[DFT (PBEsol)] monoclinic Al₂Ti₅Zn (space group #12), cadmium on the aluminum site (CdAl), substitution level 1/8 (remark: doubtful: it relaxed to a cell whose proportions differ from the given one's by over 8%): ΔE_sub = 0.98 eV
[r2SCAN+rVV10] zinc-blende CdSe (space group F-43m): mean onsite force constant of the cadmium atoms = 89 N/m, mean onsite force constant of the selenium atoms = 118 N/m
[rVV10] cubic strontium chloride: cell volume per atom = 28.4 A^3/atom; vs observed: volume 28.30 Å³/atom (diffraction)
[DFT (r2SCAN)] triclinic Ga₂Pd₁₃ (space group #2): cell volume per atom = 14.8 A^3/atom